Compound & Space group & Case & Functional & Remark & Result & expt. \\
\hline
AlMo$_{2}$C MAX phase & - & - & r²SCAN & - & reflectivity at 450 nm 41 %; reflectivity at 550 nm 45 %; reflectivity at 633 nm 58 %; reflectivity at 650 nm 58 % & - \\
orthorhombic intermetallic Nd$_{2}$Zn$_{2}$Ga$_{3}$ & Cmcm & - & PBEsol with the coupling to phonons & - & electronic specific heat coefficient γ 9.05 mJ/(mol K²) & - \\
orthorhombic intermetallic Rh$_{6}$Ga$_{5}$Al & Immm & - & r²SCAN & metallic, and in good metals electrons carry most of the heat & B/G ratio 2.79; P-wave velocity V$_{P}$ 5.54 km s⁻¹; transverse wave speed c$_{T}$ 2.73 km s⁻¹; average sound velocity 3.06 km s⁻¹; Debye temp. 384 K; minimum phonon thermal conductivity 1.1 W/(m·K) & - \\
amorphous Si$_{20.5}$Al$_{13.6}$B$_{1.8}$O$_{64.1}$ & - & - & r2SCAN+rVV10 & a learned potential made the glass & density ρ 2.38 g cm⁻³ & - \\
tetragonal intermetallic CoNiZn$_{6}$ & I4/mmm & - & r²SCAN & - & EFG V$_{zz}$ (Co) 2.24 ×10²¹ V/m²; Co quadrupolar asymmetry parameter η$_{Q}$ 0.40; Co quadrupolar coupling magnitude 22.8 MHz; highest zero-field quadrupole resonance frequency of the Co nuclei 4.80 MHz; EFG V$_{zz}$ (Ni) 1.73 ×10²¹ V/m²; Ni quadrupolar asymmetry parameter η$_{Q}$ 0.08 & - \\
ZnRh2Se4 & Fd-3m & Zn on Se's site & r2SCAN with HSE06 band edges & further charges may be stable & unpaired electron count at charge +1 1; unpaired electron count at charge 0 2 & - \\
triclinic Al$_{5}$YAs$_{5}$Se & P1 & - & HSE & - & calculated band-gap energy 0.00 eV & - \\
rhombohedral indium sulfide (In$_{2}$S$_{3}$) & R$\bar{3}$m & - & rev-vdW-DF2 & - & threshold energy for strong absorption (10 per micrometer) 2.261 eV; reflectance at 589 nm 29.85 %; n(589 nm) 3.373; extinction coefficient at 589 nm 0.334; n(193 nm) 1.563; extinction coefficient at 193 nm 1.744 & In2S3 (γ, P-3m1): refractive index = 2.84 (300 K, Sb-doped) \\
LiCuSbO4 & Imma & - & r2SCAN+U & - & mean Bader effective charge Q$_{B}$ of Li 0.91 e; mean Bader effective charge Q$_{B}$ of Cu 1.20 e; mean Bader effective charge Q$_{B}$ of Sb 3.00 e; mean Bader effective charge Q$_{B}$ of O -1.28 e & - \\
orthorhombic intermetallic LaPdIn$_{4}$ & Cmcm & - & GGA-PBEsol & - & volume per atom 23.4 Å^3/atom & - \\
monoclinic C$_{6}$H$_{10}$Br$_{4}$FeN$_{2}$ & P2$_{1}$/m & - & r2SCAN+rVV10 & - & volume per atom 13.2 Å^3/atom & volume = 14.25 Å³/atom (294 K, diffraction) \\
Mg4Nb2O9 & P-3c1 & interstitial Mg, in the growth that favours it most & r2SCAN with HSE06 band edges & further charges may be stable & formation energy with the Fermi level at midgap -0.59 eV & - \\